Formula  Symmetry  Case  Functional  Remark  Result  experimental value
Li2Mg6Au  P-3m1  -  r2SCAN meta-GGA  -  ρλ figure of merit along the worst transport axis 14.6 ×10⁻¹⁶ Ω m²  -
intermetallic IrPdIn2  P4/mmm, tetragonal  -  r2SCAN meta-GGA  -  DOS(EF) (with SOC) 0.22 per eV per atom  -
Mo4GaC2P  P-6m2, hexagonal  -  DFT (PBEsol)  -  V/N 13 Å3/atom  -
Ag2Au3Sn  Cmmm  -  r2SCAN meta-GGA  -  intensity reflection coefficient at 450 nm 65 %; intensity reflection coefficient at 550 nm 75 %; intensity reflection coefficient at 633 nm 74 %; intensity reflection coefficient at 650 nm 75 %  -
strontium calcium tungsten oxide (Sr2CaWO6)  Pmmn, orthorhombic  -  r2SCAN meta-GGA  -  energy above hull (E_hull) 65 meV/atom; cohesive energy per atom 6.06 eV per atom; mass density 5.77 g cm⁻³; ΔEf with SOC -2.988 eV per atom  -
Nb3Cu2N  P4132  -  r2SCAN meta-GGA  -  Cu NQCC (absolute value) 6.35 MHz; highest ν_NQR(Cu) 3.17 MHz; Vzz(N) -0.47 ×10²¹ V/m²; η of the EFG at N 0.00; N NQCC (absolute value) 0.233 MHz; highest ν_NQR(N) 0.175 MHz  -
C20H12Cd3N14S6  P-1, triclinic  -  r2SCAN+rVV10  -  modulus of elasticity in shear 7.0 GPa; elastic modulus (E) 18.3 GPa; Poisson's ratio ν 0.31; mass density 2.20 g cm⁻³; bulk modulus B 14.7 GPa; universal anisotropic index 2.9  -
indium vanadium oxide (InVO4)  I4_1/a, tetragonal  -  HSE06 hybrid DFT  -  V/N 11 Å3/atom  InVO4 (Cmcm): volume = 13.53 Å³/atom (diffraction)
FrAgPuS3  Cmcm  -  r2SCAN+rVV10 shifted to the HSE06 gap  -  calculated optical absorption onset relative to Eg 0.29 eV; direct absorption onset at α = 10 μm⁻¹ 1.77 eV; ideal solar cell efficiency for a 0.5 μm thick absorber with direct absorption only 23.8 %  -
Pt7InBi2P2  I4/mmm  -  r2SCAN meta-GGA  -  interband imaginary permittivity ε″ at 0.5 eV 52; interband imaginary permittivity ε″ at 0.75 eV 38; interband imaginary permittivity ε″ at 1 eV 34; interband imaginary permittivity ε″ at 1.25 eV 36; interband imaginary permittivity ε″ at 1.5 eV 39; interband imaginary permittivity ε″ at 2 eV 32  -
intermetallic PtAu2Fe4  Cmmm, orthorhombic  -  PBEsol+DMFT  -  largest persistent d-electron local moment in the paramagnet 2.306 μ_B; largest instantaneous d-shell magnetic moment 2.623 μ_B  -
platinum sulfide (PtS)  Fm-3m, cubic  -  rSCAN  -  N(E) within ~0.2 eV of EF 0.458 states/eV per atom; average vF 11.08 10⁵ m/s  -
thallium scandium tin fluoride (TlScSnF6)  P3, trigonal  -  r2SCAN meta-GGA  -  valence-band hole effective mass within the ab plane 3.4 m_0; hole mass parallel to the c-axis 6.1 m_0  -
calcium gold silicide (CaAu2Si2)  I4/mmm, tetragonal  -  r2SCAN+rVV10  -  magnetic moment 0.0 Bohr magnetons per atom  -
MgZr6Al  P4/mmm  -  DFT (PBEsol)  -  lowest optical phonon frequency at Γ (imaginary shown as negative) 112.6 1/cm  -
CsVOBr2Cl2  C2, monoclinic  -  r2SCAN meta-GGA  -  ΔEf -1.8 eV per atom  -
amorphous Si63Al32Ca5 oxide  -  -  r2SCAN+rVV10  a learned potential made the glass  ρ 2.38 g cm⁻³  -
gallium aluminum oxide (GaAl3O6)  P-1, triclinic  -  r2SCAN meta-GGA  -  mean coefficient of linear thermal expansion at 200 K 3.0 ppm/°C; mean coefficient of linear thermal expansion at 300 K 4.6 ppm/°C; mean coefficient of linear thermal expansion at 400 K 5.6 ppm/°C; mean coefficient of linear thermal expansion at 500 K 6.2 ppm/°C; mean coefficient of linear thermal expansion at 700 K 6.8 ppm/°C; mean coefficient of linear thermal expansion at 1000 K 7.1 ppm/°C  -
AgCd2InS4  I-42m  electrons  r2SCAN + SOC  -  Seebeck coefficient S at T = 600 K and doping concentration 1e+18 cm⁻³ -345 μV/K; Seebeck coefficient S at T = 600 K and doping concentration 1e+19 cm⁻³ -164 μV/K; Seebeck coefficient S at T = 600 K and doping concentration 1e+20 cm⁻³ -53 μV/K  -
barium ytterbium magnesium arsenide (BaYbMgAs2)  Cmc2_1, orthorhombic  -  r2SCAN+rVV10  -  intensity reflection coefficient at 450 nm 35 %; intensity reflection coefficient at 550 nm 32 %; intensity reflection coefficient at 633 nm 28 %; intensity reflection coefficient at 650 nm 27 %  -
iron silicide (Fe3Si)  Pm-3n, cubic  (211) facet  r2SCAN meta-GGA  -  work function 4.3 eV  -
intermetallic Ta5CrMn4  P4/mmm, tetragonal  -  r2SCAN meta-GGA  -  saturation magnetization 0.066 T; spin polarization at the Fermi level -31 %  -
Cu3SbTe2S2  P1  -  DFT-LDA  doubtful: it includes the strain energy of another functional's geometry  enthalpy of mixing ΔH_mix from the I-42m end members Cu3SbS4 and Cu3SbTe4 11.32 meV/atom  -
copper manganese vanadium oxide (Cu3MnV4O14)  P1, triclinic  -  r2SCAN+U  -  K/μ 2.27; longitudinal wave speed cL 5.26 km/s; transverse speed of sound 2.77 km/s; average acoustic velocity 3.10 km/s; θ_Debye 387 K; amorphous limit of the lattice thermal conductivity 1.1 W m-1 K-1  -
intermetallic BaMg2PtAu  I4mm, tetragonal  -  r2SCAN meta-GGA  metallic, and in good metals electrons carry most of the heat  electronic thermal conductivity from the Wiedemann–Franz law at 300 K 54 W m-1 K-1; K/μ 2.63; longitudinal wave speed cL 3.32 km/s; transverse speed of sound 1.67 km/s; average acoustic velocity 1.87 km/s; θ_Debye 193 K; amorphous limit of the lattice thermal conductivity 0.45 W m-1 K-1  -
Ac(HF)(BF4)2F  P2_1/m, monoclinic  -  r2SCAN meta-GGA  -  V/N 14 Å3/atom  -
potassium palladium thorium sulfide (K2Pd3ThS6)  Fmmm, orthorhombic  -  r2SCAN+rVV10  -  energy above hull (E_hull) 17 meV/atom; cohesive energy per atom 4.54 eV per atom; mass density 4.72 g cm⁻³; ΔEf with SOC -1.209 eV per atom  -
MgCdTeS(11-20)  P3m1, trigonal  -  r2SCAN+rVV10  -  surface ionization energy 5.5 eV  -
Ba3Zr2TiO9  P-3m1  -  r2SCAN meta-GGA  -  valence-band hole effective mass within the ab plane 2.0 m_0; hole mass parallel to the c-axis 2.1 m_0  -
I4/mmm Sr4As2O(001) on P21/c La2SiO5(10-1)  -  -  r2SCAN+rVV10  -  work per unit area to separate the interface into two free surfaces 0.895 J/m^2; minimum atom–atom distance between film and substrate 2.37 angstrom; interface dipole barrier -0.159 eV  -
magnesium hafnium nitride (MgHfN2)  P3m1, trigonal  -  DFT (PBEsol)  -  c33 370.0 GPa; c44 24.71 GPa; polycrystalline Poisson's ratio ν (Hill average) 0.338; longitudinal sound speed in the polycrystalline material 5.905 km/s; polycrystalline shear wave velocity 2.921 km/s; elastic-constant Debye temperature TD 423.4 K  -
francium sodium vanadium chloride (Fr2NaVCl6)  Fm-3m, cubic  -  r2SCAN+U+rVV10  -  Vzz(Fr) 1.39 ×10²¹ V/m²; η of the EFG at Fr 0.00; Vzz(Na) 0.00 ×10²¹ V/m²; Vzz(V) 7.30 ×10²¹ V/m²; η of the EFG at V 0.00; V NQCC (absolute value) 9.18 MHz  -